orthorhombic distrontium diphosphate in Pnma, no. 62 by r2SCAN => upper limit of the phonon spectrum 1207 cm^-1, highest zone-centre LO frequency 1207 cm^-1
monoclinic GdSO₅H in P2₁/c, no. 14 by r2SCAN => upper limit of the phonon spectrum 3681 cm^-1, highest zone-centre LO frequency 3681 cm^-1, average phonon wavenumber 623 cm^-1, θ_D (from mean phonon frequency) 1195 K, largest frequency gap in the phonon band structure 2408 cm^-1, zero-point vibrational energy (ZPVE) 115.8 meV per atom
orthorhombic C₅H₉N₂O₈Tm in C222₁, no. 20 by r2SCAN+rVV10 => upper limit of the phonon spectrum 3476 cm^-1, highest zone-centre LO frequency 3476 cm^-1, average phonon wavenumber 993 cm^-1, θ_D (from mean phonon frequency) 1904 K, largest frequency gap in the phonon band structure 1197 cm^-1, zero-point vibrational energy (ZPVE) 184.6 meV per atom
monoclinic MgSr₃Ge₂O₈ in C2/c, no. 15 by r2SCAN => upper limit of the phonon spectrum 858 cm^-1, highest zone-centre LO frequency 858 cm^-1, average phonon wavenumber 331 cm^-1, θ_D (from mean phonon frequency) 635 K, largest frequency gap in the phonon band structure 211 cm^-1, zero-point vibrational energy (ZPVE) 61.6 meV per atom
L11 CuPt in R3̄m, no. 166 by r2SCAN => upper limit of the phonon spectrum 240 cm^-1, average phonon wavenumber 141 cm^-1, θ_D (from mean phonon frequency) 271 K, largest frequency gap in the phonon band structure 17 cm^-1, zero-point vibrational energy (ZPVE) 26.3 meV per atom, specific heat capacity at constant volume c_V (T = 298 K) 0.185 kJ/(kg K) [lab value: Debye temperature = 314 K (from the low-temperature heat capacity, on a sample with 50.44 at.% Pt)]
Tm2Ti2O7 in Fd-3m by r2SCAN => upper limit of the phonon spectrum 831 cm^-1, average phonon wavenumber 342 cm^-1, θ_D (from mean phonon frequency) 656 K, largest frequency gap in the phonon band structure 92 cm^-1, zero-point vibrational energy (ZPVE) 63.6 meV per atom, specific heat capacity at constant volume c_V (T = 298 K) 0.390 kJ/(kg K)
CuInHfS4 in Imma by r2SCAN => upper limit of the phonon spectrum 369 cm^-1, average phonon wavenumber 192 cm^-1, θ_D (from mean phonon frequency) 368 K, largest frequency gap in the phonon band structure 0 cm^-1, zero-point vibrational energy (ZPVE) 35.7 meV per atom, specific heat capacity at constant volume c_V (T = 298 K) 0.330 kJ/(kg K)
orthorhombic MgSiAsP in I2₁2₁2₁, no. 24 by r2SCAN => upper limit of the phonon spectrum 492 cm^-1, highest zone-centre LO frequency 492 cm^-1, average phonon wavenumber 262 cm^-1, θ_D (from mean phonon frequency) 502 K, largest frequency gap in the phonon band structure 12 cm^-1, zero-point vibrational energy (ZPVE) 48.6 meV per atom
orthorhombic SnBa₂ in Pnma, no. 62 by r2SCAN (remark: may be too low, without LO-TO splitting) => upper limit of the phonon spectrum 121 cm^-1
La3Nb2N6 in I4/mmm by r2SCAN => upper limit of the phonon spectrum 841 cm^-1, average phonon wavenumber 302 cm^-1, θ_D (from mean phonon frequency) 579 K, largest frequency gap in the phonon band structure 0 cm^-1, zero-point vibrational energy (ZPVE) 56.2 meV per atom, specific heat capacity at constant volume c_V (T = 298 K) 0.325 kJ/(kg K)
CdPt3O6 in Cmmm by r2SCAN => upper limit of the phonon spectrum 727 cm^-1, highest zone-centre LO frequency 695 cm^-1, average phonon wavenumber 383 cm^-1, θ_D (from mean phonon frequency) 735 K, largest frequency gap in the phonon band structure 22 cm^-1, zero-point vibrational energy (ZPVE) 71.2 meV per atom
orthorhombic In₂BiSe₄I in Pnma, no. 62 by r2SCAN+rVV10 => upper limit of the phonon spectrum 225 cm^-1, highest zone-centre LO frequency 225 cm^-1, average phonon wavenumber 116 cm^-1, θ_D (from mean phonon frequency) 222 K, largest frequency gap in the phonon band structure 0 cm^-1, zero-point vibrational energy (ZPVE) 21.5 meV per atom